Simulation summary

| Crystal | Space group | Case | Theory | Remark | Result | measured |
|---|---|---|---|---|---|---|
| Rb3Li2GaF9 | P-3m1 | - | r2SCAN meta-GGA | - | reflectance (450 nm) 3 %; reflectance (550 nm) 2 %; reflectance (633 nm) 2 %; reflectance (650 nm) 2 % | - |
| WNi14Zn | P4/mmm | - | r2SCAN meta-GGA | - | plasma frequency 3.00 eV; rms Fermi velocity 2.03 ×10⁵ m/s; resistivity times mean free path 15.5 ×10⁻¹⁶ Ω m²; lowest plasma frequency 2.34 eV; highest plasma frequency 3.27 eV; resistivity times mean free path along best axis 13.6 ×10⁻¹⁶ Ω m² | - |
| La2Pt4In3Sn | P-4m2 | - | r2SCAN meta-GGA | - | states at the Fermi level 0.55 per eV per atom | - |
| NbCo2Pt | P4/mmm | - | r2SCAN meta-GGA | - | volume 13.2 Å³/atom | - |
| FeCoPt4Ni4 | P4mm | (110) surface, 3.8 Å film | HISS | doubtful: the cells may be in different spin or electronic states, so their differences needn't come from the stated change | work function 4.83 eV | - |
| half-Heusler TiNiSn | F-43m | - | SevenNet-0 (machine-learned potential) | - | volume 17.5 Å³/atom | volume = 17.47 Å³/atom (diffraction) |
| La(CN2)Cl | P2_1/m | temperature: 600 K | r2SCAN meta-GGA | - | lattice thermal conductivity within one 100 nm grain (a) 2.0 W/(m K); lattice thermal conductivity within one 100 nm grain (b) 1.8 W/(m K); lattice thermal conductivity within one 100 nm grain (c) 1.2 W/(m K) | - |
| Na3Np3ZrS8 | R-3m | - | r2SCAN meta-GGA | - | sizes of spin moments (with spin-orbit coupling, Np) 3.46 μB; net spin moment (with spin-orbit coupling) 11.60 μB per formula unit | - |
| Nd2Fe2O3Se2 | I4/mmm | - | r2SCAN meta-GGA | - | rms displacement at 298 K (Nd, c) 0.086 Å; rms displacement at 298 K (Nd, perpendicular to c) 0.071 Å; rms displacement at 298 K (Fe, c) 0.125 Å; rms displacement at 298 K (Fe, perpendicular to c) 0.089 Å; rms displacement at 298 K (O, c) 0.125 Å; rms displacement at 298 K (O, perpendicular to c) 0.075 Å | - |
| ordered La2Mg0.5Zn0.5 | P4/mmm | - | r2SCAN meta-GGA | - | resistivity times mean free path along worst axis 33.0 ×10⁻¹⁶ Ω m²; spin polarisation of current 21 % | - |
| CrFe2 | I4/mmm | - | r2SCAN meta-GGA | - | wavelength (dip in reflectance) 630 nm; reflectance (dip in reflectance) 52 % | - |
| LaPt3Se4 | Pm-3n | (3 1 0) surface plane | DFT-LDA | - | surface energy 0.82 J/m2 | - |
| SnSiO4 | Cmmm | +1% biaxial strain in the (010) plane | OFR2 | - | energy relative to the unstrained cell 4.637 meV/atom; mean in-plane stress, positive in tension 7.027 GPa | - |
| Ag2ScF6 | Pnnm | - | r2SCAN meta-GGA | - | shear modulus 9.2 GPa; Young's modulus 25.4 GPa; Poisson ratio 0.37; density 4.27 g/cm³; hydrostatic bulk modulus 22.4 GPa; universal anisotropy index 3.8 | - |
| Sr4YS5 | I4/m | - | r²SCAN+rVV10 | - | volume 25.5 Å³/atom | - |
| Cu2Al3 | R-3m | - | r2SCAN meta-GGA | - | states at the Fermi level per eV per atom of its element (Cu 3d) 0.099; states at the Fermi level per eV per atom of its element (Al 3p) 0.22 | - |
| AgNiInF6 | P-31c | - | r²SCAN+U and HSE06 | - | electronic permittivity 2.31; ionic permittivity 3.49; refractive index 1.52; birefringence 0.047; reflectance below the gap 0.043; electronic polarisability 9.46 Å³ per formula unit | - |
| paraguanajuatite (bismuth(III) selenide) | - | Pb substitutional on Bi | r²SCAN+rVV10 with HSE06 band edges | - | transition level above valence band (0/-1) 0.00 eV; transition level below conduction band (0/-1) 0.82 eV | - |
| BaCu4P2 | R-3m | - | HSE06 hybrid DFT | - | computed band gap 0.00 eV | - |
| Na3BS3 (sodium orthothioborate) | C2/c | - | r2SCAN meta-GGA | - | mean Bader charge (Na) 0.86 e; mean Bader charge (B) 1.68 e; mean Bader charge (S) -1.42 e | - |
| Y3HfSb5 | P63/mcm | - | r²SCAN+rVV10 | - | permittivity at 633 nm (ε1) 7.1; permittivity at 633 nm (ε2) 25 | - |
| CaLaCuAl | F-43m | - | r2SCAN meta-GGA | - | nearest neighbours (Ca–Al) 3.21 Å; nearest neighbours (Ca–Cu) 3.21 Å; nearest neighbours (La–Cu) 3.21 Å | - |
| Cu2BeTiSe4 | P-42m | - | r2SCAN meta-GGA | - | energy of formation -0.79 eV/atom | - |
| Ti2MnCo3 | P6_3/mmc | - | r²SCAN+SOC | - | magnetic anisotropy constant 1.15 MJ/m³; magnetic anisotropy energy 0.14 meV per magnetic atom; magnetic anisotropy field 4.5 T; magnetic hardness parameter 1.88; bound on the energy product 81 kJ/m³; spin magnetisation 0.64 T | - |